compound & symmetry & case & method & remark & result & experiment \\
\hline
AlInZnTe$_4$ & No. 82 & evaluated at temperature T = 600 K & r2SCAN+rVV10 & - & κ$_L$ along a 2.1 W/m-K; κ$_{ph}$ ∥ b 2.1 W/m-K; phonon thermal conductivity parallel to c 2.4 W/m-K & - \\
In$_5$AuLa & No. 123 & Pb$_{\mathrm{In}}$ center (12-fold site), 1 of 20 replaced & SG4 & - & average DOS within approximately ±0.4 eV of the Fermi level 0.465 states/eV per atom & - \\
MgZn2-type Mg$_2$Dy & - & - & r2SCAN & - & bulk elastic modulus 45 GPa & - \\
NbBiBa$_2$O$_6$ & No. 12 & - & r2SCAN & - & elastic modulus c$_{46}$ -1.9 GPa & - \\
ZnPt$_4$Ba$_2$As$_3$ & No. 115 & - & r2SCAN & - & Ba 5d PDOS at E$_F$ (states/eV/Ba atom) 0.42; Pt 5d PDOS at E$_F$ (states/eV/Pt atom) 0.42; Zn 3d PDOS at E$_F$ (states/eV/Zn atom) 0.007; As 4s PDOS at E$_F$ (states/eV/As atom) 0.050; As 4p PDOS at E$_F$ (states/eV/As atom) 0.49 & - \\
In2SiTe & I-42d & - & r2SCAN+rVV10 & - & energy above the hull (EAH) 81 meV per atom; atomization energy per atom 3.29 eV per atom; density 5.08 g cm⁻³; E$_{form}$ (SOC) -0.137 eV per atom & - \\
PMW (Pb$_2$MgWO$_6$) & No. 62 & - & r2SCAN & - & high-frequency dielectric constant ε$_∞$ (r2SCAN) 5.42 & - \\
La$_4$SbSe$_2$S & No. 74 & - & HSE06 & doubtful: it includes the strain energy of another functional's geometry & ΔE$_f$ -2.0 eV per atom & - \\
BaAl4O7 & C2/c & (31-1) surface & r2SCAN & - & surface ionization potential (IP) 6.5 eV & - \\
NbKPSe$_5$ & No. 12 & - & r2SCAN+rVV10 & - & electron band mass 1.30 mₑ & - \\
Ti$_3$S$_5$Te & No. 157 & - & PBEsol+DMFT & - & largest paramagnetic-state d-shell local moment at long times 0.000 μB; largest instantaneous d-electron local moment 1.465 μB; quasiparticle mass renormalization 1.078 & - \\
Fe$_2$AgS$_3$ & No. 14 & - & r2SCAN & - & elastic modulus c$_{46}$ -3.6 GPa & - \\
Tl$_2$RbCs$_3$H$_6$ & No. 164 & - & r2SCAN+rVV10 & - & effective mass of electrons in the (001) plane 0.38 mₑ; electron m* (∥ c) 0.42 mₑ & - \\
HgCu$_2$GeTe$_3$S & No. 8 & - & HSE06 & - & calculated min. direct gap 0.49 eV; calculated E$_g$ (with SOC) 0.25 eV; calculated direct gap E$_g$,dir with spin-orbit coupling included 0.37 eV & - \\
perovskite potassium trifluorozincate & No. 221 & evaluated at temperature T = 300 K & r2SCAN & - & lattice thermal conductivity (k$_L$) 3.3 W/m-K; κ$_L$ (isotopically pure) 3.3 W/m-K; phonon thermal conductivity κ$_{ph}$ in grains of size 100 nm 3.0 W/m-K; lattice thermal diffusivity 1.2 mm²/s; constant-volume volumetric heat capacity ρc_v 2.81 MJ/(m³ K); heat-capacity-weighted relative anharmonic linewidth (% of phonon frequency) 6.1 & thermal conductivity = 5.5 W/(m K) (295 K) \\
AgYSe$_2$ & No. 12 & keeping the YAgS$_2$ lattice & LDA & - & calculated smallest valence-to-conduction band gap at the same k-point 1.363 eV & - \\
cubic perovskite thallium manganese trichloride & - & - & PBE+D3 & D3 may have made this false & Mn spin magnetic moment m$_s$ 4.26 μB & TlMnCl3 (phase not stated): ordered moment = 4.7 μB (for Mn, 4.2 K, neutron diffraction) \\
Ti$_3$SeBr$_7$ & No. 143 & - & r2SCAN+U+rVV10 & - & effective mass of electrons in the (001) plane 10 mₑ & - \\
RuLiO$_3$ & No. 148 & - & HSE03 & doubtful: the gap is so narrow that the bands may be crossed or inverted & calculated E$_{gap}$ 0.1 eV & - \\
AgAlTe2 & I-42d & temperature: 600, bands: hse06, carriers: holes, doping: 19 & AMSET without the carriers' screening of phonons (r2SCAN's bands fitted to HSE06's, with spin-orbit coupling) & - & AMSET-calculated hole mobility μ$_h$ at 600 K 39 cm² V⁻¹ s⁻¹; AMSET hole mobility along the second-best axis at 600 K 36 cm² V⁻¹ s⁻¹; polar optical phonon (POP) fraction of intrinsic hole scattering at 600 K 93 %; 1/τ$_{POP}$ (holes, pure crystal, 600 K) 72.1 per ps; μ$_h$ (p = 10¹⁹ cm⁻³, 600 K, AMSET) 28 cm² V⁻¹ s⁻¹; AMSET electrical conductivity at 600 K for a hole concentration of 10¹⁹ cm⁻³ 45 S/cm & - \\
triclinic rubidium niobate (001) surface & - & terminated by half a plane of Rb over Rb and O & r2SCAN & - & direction-averaged surface stress (tensile positive) 0.0 N/m & - \\
InGa4I5 & Immm & - & HSE06 & - & calculated min. direct gap 1.63 eV; calculated E$_g$ (with SOC) 1.52 eV; calculated direct gap E$_g$,dir with spin-orbit coupling included 1.58 eV & - \\
SnSi$_3$ & No. 44 & - & HSE06 & - & volume per atom 23 Å3/atom & - \\
SrCr2(P2O7)2 & P-1 & - & r2SCAN+U & - & net spin moment 0.3 μ_B/atom & - \\